{"compound": "Ca1 Hf1 O3", "space_group": "P4/mbm", "method": "r²SCAN", "theoretical direct gap E_g^dir [eV]": 4.18, "theoretical energy gap including spin-orbit interaction [eV]": 4.07}
{"compound": "Cl6 Na4 Sr1", "space_group": "Cmcm", "method": "HSE06", "theoretical direct gap E_g^dir [eV]": 6.49, "theoretical energy gap including spin-orbit interaction [eV]": 6.47}
{"compound": "Ag1 Ba7 Ga5 Se15", "space_group": "P31c", "method": "HSE06", "theoretical direct gap E_g^dir [eV]": 3.04, "theoretical energy gap including spin-orbit interaction [eV]": 2.92}
{"compound": "Cd1 Mg2 Sb6 Sr3 Zn3", "space_group": "P31m", "method": "r²SCAN", "theoretical direct gap E_g^dir [eV]": 0.40}
{"compound": "Cl3 H2 Na1", "space_group": "P2_1/m", "method": "HSE06", "theoretical direct gap E_g^dir [eV]": 6.65, "theoretical energy gap including spin-orbit interaction [eV]": 6.64}
{"compound": "Sm3SbO7", "space_group": "Cmcm", "method": "HSE06", "remark": "4f levels left out", "theoretical direct gap E_g^dir [eV]": 4.86, "theoretical energy gap including spin-orbit interaction [eV]": 4.54, "theoretical direct band gap with SOC [eV]": 4.85}
{"compound": "Li2MnGeSe4", "space_group": "Pmn21", "method": "HSE06", "theoretical direct gap E_g^dir [eV]": 2.65}
{"compound": "F6 Mn1 Rb1 Sc1", "space_group": "P312", "method": "HSE06", "theoretical direct gap E_g^dir [eV]": 5.62}
{"compound": "LaCrO4Cl", "space_group": "C2/m", "method": "r²SCAN+U", "theoretical direct gap E_g^dir [eV]": 2.22, "theoretical energy gap including spin-orbit interaction [eV]": 2.00}
{"compound": "PbZrO3", "space_group": "Amm2", "method": "HSE06", "theoretical direct gap E_g^dir [eV]": 3.98}
{"compound": "Li1 Nb1 O6 Sr3", "space_group": "R-3c", "method": "HSE06", "theoretical direct gap E_g^dir [eV]": 4.89, "theoretical energy gap including spin-orbit interaction [eV]": 4.88}
{"compound": "Bi1 O4 Sb1", "space_group": "P2_1/c", "method": "r²SCAN", "theoretical direct gap E_g^dir [eV]": 2.35, "theoretical energy gap including spin-orbit interaction [eV]": 2.15}
{"compound": "Ge3 Na1 P3", "space_group": "Pmc2_1", "system": "at the r²SCAN equilibrium geometry", "method": "QSGW", "theoretical direct gap E_g^dir [eV]": 2.53}
{"compound": "Ag1 N1 O3", "space_group": "R3c", "method": "GW (G0W0 from r²SCAN)", "theoretical direct gap E_g^dir [eV]": 4.61, "Z factor at the valence band edge": 0.75, "Z factor at the conduction band edge": 0.78, "theoretical energy gap including spin-orbit interaction [eV]": 4.35, "theoretical direct band gap with SOC [eV]": 4.53}
{"compound": "I3 Rb1 Tl2", "space_group": "I4/mmm", "method": "HSE06", "theoretical direct gap E_g^dir [eV]": 3.17, "theoretical energy gap including spin-orbit interaction [eV]": 2.75, "theoretical direct band gap with SOC [eV]": 2.75}
{"compound": "Br2 Cd1 Cl1 K1", "space_group": "P2_1/m", "method": "HSE06", "theoretical direct gap E_g^dir [eV]": 4.37, "theoretical energy gap including spin-orbit interaction [eV]": 4.23}
{"compound": "Ag1 Bi1 Se2", "space_group": "P-3m1", "method": "HSE06", "theoretical direct gap E_g^dir [eV]": 1.37, "theoretical energy gap including spin-orbit interaction [eV]": 0.45, "theoretical direct band gap with SOC [eV]": 1.00}
{"compound": "Ag8 I1 In7 Mn1 Se3 Te12", "space_group": "P1", "method": "HSE06", "theoretical direct gap E_g^dir [eV]": 1.16}
{"compound": "Mg1 O3 Zr1", "space_group": "R3c", "method": "HSE06", "theoretical direct gap E_g^dir [eV]": 6.46, "theoretical energy gap including spin-orbit interaction [eV]": 6.44}
{"compound": "KLi6UO6", "space_group": "R-3m", "method": "HSE06", "theoretical direct gap E_g^dir [eV]": 4.14}
{"compound": "Na2 O5 Si2", "space_group": "Pbcm", "method": "HSE06", "theoretical direct gap E_g^dir [eV]": 6.43}
{"compound": "TeSe4", "space_group": "Cc", "method": "GW (G0W0 from r²SCAN)", "theoretical direct gap E_g^dir [eV]": 1.42, "Z factor at the valence band edge": 0.72, "Z factor at the conduction band edge": 0.73, "theoretical energy gap including spin-orbit interaction [eV]": 1.21, "theoretical direct band gap with SOC [eV]": 1.29, "expt.": "TeSe4 (amorphous): optical gap 1.48 eV (film, 298 K, Tauc plot); Te0.2Se0.8 (alloy, P3121): band gap 1.53 eV (film, transmittance and reflectance)"}
{"compound": "Ce1 Na3 Se6 V2", "space_group": "C2/m", "method": "HSE06", "theoretical direct gap E_g^dir [eV]": 1.57}
{"compound": "Cu1 Ge1 In1 S4", "space_group": "I-4", "method": "HSE06", "theoretical direct gap E_g^dir [eV]": 2.41, "theoretical energy gap including spin-orbit interaction [eV]": 2.40}
{"compound": "KCu2PdBr8", "space_group": "P-1", "method": "HSE06", "theoretical direct gap E_g^dir [eV]": 0.47}
{"compound": "Bi3 Lu1 O6", "space_group": "R3", "method": "HSEsol", "theoretical direct gap E_g^dir [eV]": 3.43, "D_calc [g/cm3]": 9.79, "ΔE vs. competing phases [meV/atom]": 73}
{"compound": "HfGeS3", "space_group": "Pnma", "method": "HSE06", "theoretical direct gap E_g^dir [eV]": 1.71, "theoretical energy gap including spin-orbit interaction [eV]": 1.69, "theoretical direct band gap with SOC [eV]": 1.71}
{"compound": "As2 Pd1 Sr3", "space_group": "Pnma", "method": "r²SCAN+rVV10", "theoretical direct gap E_g^dir [eV]": 0.31}
{"compound": "SrScInBr6", "space_group": "P-31c", "method": "HSE06", "theoretical direct gap E_g^dir [eV]": 3.17, "theoretical energy gap including spin-orbit interaction [eV]": 3.00}
{"compound": "BeS", "space_group": "P63mc", "method": "HSE06", "theoretical direct gap E_g^dir [eV]": 5.27, "theoretical energy gap including spin-orbit interaction [eV]": 4.12, "expt.": "BeS (F-43m): band gap 5.5 eV"}
{"compound": "C15H13NO3", "space_group": "P-1", "method": "HSE06", "theoretical direct gap E_g^dir [eV]": 2.56, "theoretical energy gap including spin-orbit interaction [eV]": 2.50}
{"compound": "Al(OH)2I·2H2O", "space_group": "C2/c", "method": "r²SCAN+rVV10", "theoretical direct gap E_g^dir [eV]": 4.86, "theoretical energy gap including spin-orbit interaction [eV]": 4.62}